Computed values

Calculations on GaAlAs2 (C2/m) (at the lattice parameters of GaAlP2) with HISS yield a theoretical smallest direct gap of 1.292 eV.

Calculations on YAgSSe (P21) (under 6 GPa) with DD-r²SCANH yield a theoretical smallest direct gap of 1.935 eV.

With B3PW91, we obtain for InGaN2 (P-4m2) (at 10 GPa) a theoretical smallest direct gap of 1.972 eV. As measured, In0.5Ga0.5N (alloy, wurtzite, P63mc) has a band gap of 1.75 eV (film, 295 K, optical absorption).

With HSE, we obtain for KTlCdZrS4 (I222) a theoretical smallest direct gap of 3.429 eV.

Calculations on the (11-20) surface of Na4CdAs2 (R-3m) (12.8 Å film) with HISS yield a theoretical smallest direct gap of 1.087 eV.

With GW (G0W0@r²SCAN), we obtain for Cs4SeTe (P4/mmm) a theoretical smallest direct gap of 3.266 eV.

Calculations on AgIn5S4Se4 (P-42m) with DFT-LDA yield a theoretical smallest direct gap of 0.329 eV.

Calculations on LiSnBr3 (R3c) with HSE yield a theoretical smallest direct gap of 3.618 eV.

With SCAN, we obtain for Sc2OS2 (P4/nmm) (+1.2% equibiaxial strain in (001)) a theoretical smallest direct gap of 0.291 eV.

Calculations on Ag2SiTe3 (Cc) with r²SCAN+D3(BJ)-ATM yield a theoretical smallest direct gap of 0.679 eV.

Calculations on C4H4AlI3N2 (P-1) with DFT-LDA yield a theoretical smallest direct gap of 2.010 eV.

With HSE, we obtain for SiSn (Pmma) (+1.2% equibiaxial strain in (001)) a theoretical smallest direct gap of 0.249 eV, an energy relative to the unstrained cell of 2.775 meV/atom and a mean in-plane stress, positive in tension of 1.362 GPa.

With SOGGA, we obtain for LaScO3 (P-6m2) (on the lattice of LaYO3) a theoretical smallest direct gap of 1.812 eV. Experimentally, unstrained LaScO3 (Pnma) has a band gap of 6.0 eV (onset of optical conductivity).

Calculations on MgNbIrZn (F-43m) with optB88-vdW (remark: doubtful: the gap is so narrow that the bands may be crossed or inverted) yield a theoretical smallest direct gap of 0.454 eV.

With GW (G0W0@HSE06), we obtain for AgLiCdSiS4 (I-4) a theoretical smallest direct gap of 3.638 eV.

With HSE, we obtain for In3GaAlSb5 (R3m) (under +1.5% shear between [0001] and [1-100]) a theoretical smallest direct gap of 0.329 eV, an energy relative to the unstrained cell of 0.545 meV/atom and a shear stress of 0.356 GPa.

With HSE, we obtain for In2Al5Sb6As (R3m) (-3% biaxial strain in the (0001) plane) a theoretical smallest direct gap of 0.636 eV, an energy relative to the unstrained cell of 20.90 meV/atom and a mean in-plane stress, positive in tension of -3.858 GPa.

Calculations on MgGa2PbN4 (I-42m) (at the lattice parameters of MgGa2SnN4) with TASK yield a theoretical smallest direct gap of 1.517 eV.

Calculations on C4H9N7 (P21/m) (under 6 GPa) with HSE06+D3(BJ) yield a theoretical smallest direct gap of 5.918 eV.

Calculations on Ca4Sn2S3O5 (Pm) (-0.5% biaxial strain in the (001) plane) with r²SCAN yield a theoretical smallest direct gap of 1.237 eV.

Calculations on Li2CdThTe4 (P2/m) with HSE yield a theoretical smallest direct gap of 1.503 eV.

Calculations on antifluorite Rb2O (Fm-3m) (at 0.5 GPa) with evGW@r²SCAN yield a theoretical smallest direct gap of 4.359 eV.

With WC, we obtain for Mg2Sn2Se3Te (Cm) a theoretical smallest direct gap of 0.711 eV.

With DD-PBE0, we obtain for SrZnP (C2/m) a theoretical smallest direct gap of 1.359 eV.